Simulation summary

Ca2Sc3Ge4 (Pnma) by r²SCAN => density 4.30 g/cm³, energy above competing phases -31 meV/atom, cohesive energy 4.41 eV/atom, states at Fermi level 0.47 per eV per atom
Co1 O24 P6 W3 (#146) by r2SCAN+U => effective density of valence states at 300 K 2.4e+20 per cm³, distance to the next valence band of its spin 0.01 eV, distance to the valence top of the other spin 0.92 eV
Ti1 V1 W1 (#74) by r²SCAN => permittivity at 633 nm (ε1) -0.41, permittivity at 633 nm (ε2) 35
Cd1 O1 (#225), biaxially strained by +2% in the (110) plane by MS2 => volume 13.4 Å³/atom; vs measured: unstrained Cd1 O1 (Fm-3m): volume 12.94 Å³/atom (diffraction)
trigonal BaMg2Bi2(0001)/orthorhombic RuP2(101) interface by r2SCAN+rVV10 => work of separation 1.40 J/m², shortest distance across 2.52 Å, interface dipole -1.47 eV
As1 Pt1 Te2 Y4 (#10) by r2SCAN+rVV10 => states at Fermi level with spin-orbit coupling 0.54 per eV per atom
GaP/AlP heterojunction (substrate: GaP(110)) by HSE06 + SOC => electron barrier from the first layer into the second -0.609 eV, hole barrier from the first layer into the second 0.584 eV, theoretical first layer's gap 2.22 eV, theoretical second layer's gap 2.19 eV; vs measured: the interface of AlP with GaP (zincblende): valence band offset 0.55 eV (GaP's edge is the higher)
In1 Ir1 La1 (#12) by r²SCAN => electrons per atom (filled shells, In 5s) 1.1, band centre from the Fermi level (filled shells, In 5s) -5.90 eV, electrons per atom (filled shells, In 5p) 2.1, band centre from the Fermi level (filled shells, In 5p) -2.39 eV
Y2RuIrGa (Imm2) by r²SCAN => elastic constant (C11) 177 GPa, elastic constant (C12) 86.1 GPa, elastic constant (C13) 129 GPa, elastic constant (C22) 176 GPa, elastic constant (C23) 73.0 GPa, elastic constant (C33) 214 GPa
low-temperature tetragonal Pr2NiO4 by r2SCAN+U => electron density of states mass 0.66 m_e, effective density of conduction states at 300 K 1.3e+19 per cm³, distance to the next conduction band of its spin 0.31 eV, hole mass 1.1 m_e, hole density of states mass 4.3 m_e, effective density of valence states at 300 K 2.3e+20 per cm³
Ac1 Bi1 Cs2 Se4 (#10) by r2SCAN shifted to the HSE06 gap + SOC => refractive index at long wavelengths 2.59, electronic permittivity 6.72, refractive index at 589 nm 3.16, birefringence at long wavelengths 0.219, birefringence at 589 nm 0.586, onset of direct absorption at 1 per μm 2.11 eV
I3 Np1 (#63) by r2SCAN+rVV10 shifted to the HSE06 gap => refractive index at long wavelengths 2.28, electronic permittivity 5.20, refractive index at 589 nm 2.41, birefringence at long wavelengths 0.158, birefringence at 589 nm 0.239, onset of direct absorption at 1 per μm 2.75 eV
pseudobrookite-type Sc2TiO5, biaxially strained by +1.6% in the (001) plane by rigid-ion Morse (force field) => energy relative to the unstrained cell 7.410 meV/atom, mean in-plane stress, positive in tension 5.654 GPa
Ru3Sb2 (P-3m1) by GGA-PBEsol => lowest optical phonon at the zone centre (negative if imaginary) 96.56 cm⁻¹
Na4ZrMo4O16 (I41/a) by r²SCAN => volume 14.2 Å³/atom; vs measured: volume 14.21 Å³/atom (diffraction)
Na4La3CeS8 (R-3m) by r2SCAN+rVV10 => rms displacement at 298 K (Na, c) 0.126 Å, rms displacement at 298 K (Na, perpendicular to c) 0.147 Å, rms displacement at 298 K (La, c) 0.110 Å, rms displacement at 298 K (La, perpendicular to c) 0.082 Å, rms displacement at 298 K (Ce, c) 0.107 Å, rms displacement at 298 K (Ce, perpendicular to c) 0.082 Å
C36H34N4O4 (#2) by r2SCAN+rVV10 => electrons per atom (filled shells, N 2p) 3.6, band centre from the valence band top (filled shells, N 2p) -6.28 eV
Ge3 Lu5 (#193) by r2SCAN+rVV10 => cohesive energy 5.29 eV per atom
InSnSe (I4/mmm) by r2SCAN+rVV10 => states at the Fermi level 0.30 per eV per atom
Co1 Cr3 O12 Y4 (#2), 300 K by r2SCAN+U => cubic forces at classical thermal displacements percent of harmonic 14, four phonon percent of heat carrying phonons scattering 5, tunnelling percent of conductivity 4
Ba1 Bi1 O3 (#221), at a pressure of 16 GPa by r²SCAN => volume 15.1 Å³/atom; vs measured: Ba1 Bi1 O3 (C2/m) at ambient pressure: volume 16.35 Å³/atom (diffraction)
Cs2 Mn3 S4 (#21) by r2SCAN+rVV10 => effective density of valence states at 300 K 5.4e+19 per cm³, distance to the next valence band of its spin 0.05 eV, distance to the valence top of the other spin 0.32 eV
PbPo (Fm-3m), (100) surface, ending in PbPo over PbPo by r2SCAN+rVV10 => surface energy 0.32 J/m2
Cu1 O6 Sr2 Ta1 (#87) by r2SCAN+U => volume 12.2 Å³/atom
Ga2 O14 P4 Sr1 (#2), mobile holes (h⁺) by HSE06 + SOC (remark: The holes are so heavy that they may hop rather than move in bands, which the calculation assumes) => Seebeck coefficient at 300 K (doping 1e+18 per cm³) 709 μV/K, Seebeck coefficient at 300 K (doping 1e+19 per cm³) 511 μV/K, Seebeck coefficient at 300 K (doping 1e+20 per cm³) 314 μV/K, Seebeck coefficient at 300 K (doping 1e+21 per cm³) 126 μV/K
MoCoRhAl3 (Pmma), 2 + 2 superlattice by r²SCAN => density 7.092 g/cm³, mean distance to the nearest neighbour 2.491 Å, lattice constant a 4.096 Å, lattice constant b 9.499 Å, lattice constant c 8.153 Å, mean distance from Rh to its 8 nearest neighbours 2.543 Å
B2 Fe7 Sc3 (#166) by r²SCAN => states at the Fermi level 0.37 per eV per atom
Ce1 Mg2 Si2 (#123) by r²SCAN => resistivity times mean free path along worst axis 56.0 ×10⁻¹⁶ Ω m²
Cs2 S2 Se1 Sn2 (#12) by r2SCAN+rVV10 shifted to the HSE06 gap => refractive index at long wavelengths 2.83, electronic permittivity 8.00, refractive index at 589 nm 3.11, birefringence at long wavelengths 0.542, birefringence at 589 nm 0.907, onset of direct absorption at 1 per μm 1.14 eV
Cs2AgBiCl6 double perovskite (#225) by HSE => volume 32.3 Å³/atom; vs measured: volume 31.43 Å³/atom (293 K, diffraction)
Hf3ZrV8 (P3m1) by r²SCAN => field gradient Vzz (Zr) -2.93 ×10²¹ V/m², field gradient's asymmetry (Zr) 0.00, quadrupole coupling size (Zr) 12.5 MHz, highest NQR line (Zr) 3.74 MHz
Sr8N4Se (F-43m) by r²SCAN => theoretical band gap 0.81 eV